Task: estimate the r2SCAN result for the Pt-Be-Al compound PtBe4Al (space group F-43m).
Answer: V/N 9.9 Å3/atom

Task: estimate the GAM result for ordered Sc0.25In0.25Al0.5N (space group R3m) ((0001) plane strained biaxially by +1%).
Answer: V/N 10.6 Å3/atom

Q: What does PET-OMat-S (machine-learned potential) give for CoIn8 (space group P-62m) (+0.75% biaxial strain in the (0001) plane)?
A: The V/N is 24.7 Å3/atom.

Q: What does r²SCAN+rVV10 give for the barium copper nickel oxide Ba2CuNiO4 (space group C2/m) ((001) plane strained biaxially by -1%)?
A: The V/N is 15.4 Å3/atom.

Q: What does PBEsol give for the Ir-V-Al compound Ir2VAl (space group Fm-3m)?
A: The V/N is 13.7 Å3/atom.

Task: estimate the HSE06+D3 result for IBr3 (space group P-1) (external pressure of 1 GPa).
Answer: V/N 33.9 Å3/atom

Task: estimate the PET-OMat-S (machine-learned potential) result for B2 ruthenium monosilicide.
Answer: V/N 12.7 Å3/atom

Task: estimate the PET-MAD-S 1.6 (machine-learned potential) result for In2Al5As5Bi2 (space group R3m).
Answer: V/N 27.0 Å3/atom

In the lab, KSbSe2 (P-1) shows a volume of 30.48 Å³/atom (diffraction).
Task: estimate the PBEsol result for KSbSe2 (space group P4/mbm).
Answer: V/N 27.7 Å3/atom

Q: What does EAM (force field) give for the Ta-Al compound Ta6Al7 (space group R-3m) (under uniaxial strain of -3% in the [11-20] direction)?
A: The V/N is 17.4 Å3/atom.

Q: What does mBEEF give for ordered Cd0.75Hg0.25S (space group Amm2)?
A: The V/N is 25.9 Å3/atom.

Task: estimate the HSE06 result for ZnIn2PbAs4 (space group I-42m).
Answer: V/N 27.7 Å3/atom